Calculated properties

## MgIn4Sn4 in I4/mmm
DFT-r2SCAN results
states at Fermi level with spin-orbit coupling: 0.45 per eV per atom

## Ta6WAl in Pm-3
DFT-r2SCAN results
bulk modulus: 206 GPa

## LaAg(CO3)2 in C2/c, electrons
r²SCAN + SOC results
Seebeck coefficient at 300 K (doping 1e+18 per cm³): -472 μV/K
Seebeck coefficient at 300 K (doping 1e+19 per cm³): -277 μV/K
Seebeck coefficient at 300 K (doping 1e+20 per cm³): -108 μV/K
Seebeck coefficient at 300 K (doping 1e+21 per cm³): -24 μV/K

## GaGeS in R-3m, at 600 K
r²SCAN+rVV10 results
cubic forces at classical thermal displacements percent of harmonic: 23
four phonon percent of heat carrying phonons scattering: 17
tunnelling percent of conductivity: 2

## FrLiAt2 in P4/nmm
r²SCAN+rVV10 results
energy of formation: -1.3 eV per atom

## LaHTeSe in Pm
r²SCAN+D3(BJ) results
lowest optical phonon at the zone centre (negative if imaginary): 49.21 cm⁻¹

## BaRhZn3 in Pm-3m
DFT-r2SCAN results
unscreened plasma energy of free electrons: 4.35 eV
lowest plasmon: 10.45 eV
sunlight absorbed by an opaque piece: 57 %
daylight through a 10 nm film: 43 %
mean interband ε2 from 800 to 2500 nm: 6.2

## CaGa4O7 in Pmn21
DFT-r2SCAN results
static permittivity: 13

## scheelite-type zirconium orthogermanate
PBE0 results
volume: 10 Å³ per atom
observed: volume = 10.41 Å³/atom (diffraction)

## Cu2AuSn4 in R-3m
DFT-r2SCAN results
permittivity at 633 nm (ε1): -24
permittivity at 633 nm (ε2): 28

## C20H10N2 in P-1, at 4.5 GPa
r²SCAN+D4 results
calculated band gap: 0.7 eV

## La4MgRu in F-43m
DFT-r2SCAN results
mean Bader basin volume (La): 30.4 Å³
mean Bader basin volume (Mg): 30.4 Å³
mean Bader basin volume (Ru): 30.1 Å³